DFT results

Within PBE0, Sr2YTaO6 (P21/c) is found to have a bandgap calculated with the PBE0 hybrid functional of 6.26 eV. Experiment gives Sr2YTaO6 (P21/c) an optical gap of 4.7 eV (at room temperature, from the onset of optical absorption).